DFT results

SrPt2Al2 (I4/mmm); DFT (r2SCAN); compression modulus: 97 GPa
NaNiH3 (Pm-3m); DFT (r2SCAN); shear modulus: 66.0 GPa; elastic modulus: 155 GPa; Poisson's ratio ν: 0.17; ρ_calc: 3.60 g cm⁻³; B: 78.5 GPa; elastic anisotropy (universal index): 0.00 [experiment: bulk modulus 69.9 GPa (powder, 295 K, in situ synchrotron XRD on decompression)]
Mn(SO4)F (C2/c); hybrid DFT (HSE06); ion-clamped dielectric constant: 3.24; optical index n: 1.80; birefringence Δn: 0.346; below-bandgap Fresnel reflectance: 0.082; electronic polarizability: 8.44 Å³ per formula unit
ordered Rb1.5Na0.5AgH3 (P-3m1); DFT (r2SCAN); 4p orbital population per Rb atom (occupied states): 6.0; band center ε_4p − E_VBM of occupied Rb states: -10.84 eV; 4d orbital population per Ag atom (occupied states): 9.9; band center ε_4d − E_VBM of occupied Ag states: -3.26 eV; 1s orbital population per H atom (occupied states): 1.5; band center ε_1s − E_VBM of occupied H states: -1.98 eV
PtHfO4 (Imma); DFT (r2SCAN); energy above the convex hull of competing phases: 49 meV per atom
BaScV2O8 (P-3m1); DFT (r2SCAN); m(V): -0.06 μB
Hf2ZrTi3N6 (C2/m), +0.8% axial strain in the [100] direction; PET-MAD-S 1.6 (machine-learned potential); lowest optical-branch frequency at the BZ center (negative for an imaginary mode): 106.2 cm-1
VTe2 (R3m), keeping the TaTe2 lattice; r2SCAN+rVV10 (remark: without LO-TO splitting); maximum zone-center phonon frequency (no LO-TO splitting): 282 cm-1
Pr5Ru2O12 (C2/m); DFT (r2SCAN); cell volume per atom: 14.9 Å^3/atom
Sc4PtCu2Zn (R-3m); DFT (r2SCAN); unscreened Drude plasma energy: 3.99 eV; lowest bare plasma energy over all polarisations: 3.93 eV; energy of the lowest-lying plasmon: 13.37 eV; −ε1/ε2 at 633 nm: 0.34; solar energy absorption of an opaque layer: 42 %; VLT (10 nm film): 45 %
ClO3F (R3m); r2SCAN+rVV10; cell volume per atom: 15.7 Å^3/atom
TiN; r2SCANh; isotropic shear modulus: 209 GPa; Young's modulus of a randomly oriented polycrystal: 512 GPa; isotropic Poisson's ratio: 0.224; second-order elastic constant C11: 639 GPa; second-order elastic constant C12: 144 GPa; second-order elastic constant C13: 144 GPa [experiment: shear modulus 176.2 GPa, Young's modulus 350 GPa, Poisson's ratio 0.22, C11 625 GPa (cubic), C12 165 GPa (cubic)]
BaMg2Sb2 (P-3m1); r2SCAN+SOC; SOC-induced split-off energy of the valence band: 0.64 eV; valence-band spin splitting Δv: 0.00 meV; valence-band spin-splitting constant: 0.00 eV Å; spin-orbit-induced spin splitting in the conduction band: 0.00 meV; spin-splitting parameter α of the conduction band: 0.00 eV Å
Sr2Rh3IrSb4 (P-4m2); DFT (r2SCAN); average Bader charge of Sr: 1.42 e; average Bader charge of Rh: -0.79 e; average Bader charge of Ir: -0.95 e; average Bader charge of Sb: 0.13 e
Ag6SF5 (C2/m); DFT (r2SCAN); R at λ = 450 nm: 13 %; R at λ = 550 nm: 15 %; R at λ = 633 nm: 16 %; R at λ = 650 nm: 16 %
Y3In(10-12) (P6_3/mmc); DFT (r2SCAN); specific surface energy: 1.10 J/m²